Calculated properties

We ran r2SCAN meta-GGA on SnAuPdZr (F-43m) and found that its calculated Eg is 0.00 eV. We ran r²SCAN + SOC on electron transport in Nb2LaCsO7 (P4/mmm) and found that its thermopower at 600 K for a doping level of 1e+18 cm⁻³ is -592 uV/K, its thermopower at 600 K for a doping level of 1e+19 cm⁻³ is -394 uV/K, its thermopower at 600 K for a doping level of 1e+20 cm⁻³ is -200 uV/K and its thermopower at 600 K for a doping level of 1e+21 cm⁻³ is -42 uV/K. When glassy AlHfSiON (29 at.% Al, 9.1 at.% Hf, 3.3 at.% Si, 38.6 at.% O and 19.9 at.% N) is calculated with r²SCAN+rVV10 (remark: a learned potential made the glass), the mass density is 4.999 g/cm³, the modulus of elasticity is 171.140 GPa, the average coordination number of the cations is 4.649, the average nearest-neighbor bond length is 1.910 angstrom and the per-atom formation energy is -2.617 eV atom⁻¹. We ran PET-OMat-S (machine-learned potential) on CdSe (P63/mmc) and found that its cell volume per atom is 24.1 A^3/atom. Measurements on CdSe (P63mc) find a volume of 28.05 Å³/atom (diffraction). We ran r²SCAN+rVV10 on the (10-1) surface of C22H34Co2N2O20 (P-1) (ending in CoO2 over H, from the bulk band edges) and found that its CBM depth below vacuum is 3.55 eV. We ran r²SCAN with HSE06 band edges on interstitial H in pyrite-type GeN2 (Pa-3) and found that its E(+/-) - E_VBM is 1.44 eV and its E_CBM - E(+/-) is 2.42 eV. We ran Boltzmann equation in PET-MAD, on a structure that the potential relaxed and DFT didn't on IrHfAs (F-43m) (temperature: 300) and found that its isotropic average of the lattice thermal conductivity κl at 300 K from MLP-based BTE calculations is 10.96 W/(m·K), its highest principal lattice thermal conductivity at 300 K from the Peierls–Boltzmann equation with a machine-learned force field is 10.96 W/(m·K), its lowest principal lattice thermal conductivity (LTC) at 300 K from a phonon BTE calculation with a machine learning potential (MLP) is 10.96 W/(m·K), its lattice thermal conductivity anisotropy ratio κ_max/κ_min at 300 K (BTE, machine-learned potential) is 1.00, its isotropic average of κl at 300 K in the absence of isotopic disorder (MLFF-based Boltzmann transport calculation) is 11.02 W/(m·K) and its mode-averaged relative phonon linewidth ⟨Γ/ω⟩ (MLFF + BTE, 300 K) is 0.63 %. When Er3SmS6 (P2_1/m) is calculated with r2SCAN meta-GGA, the specific heat cv at 298 K is 0.273 J/g·K.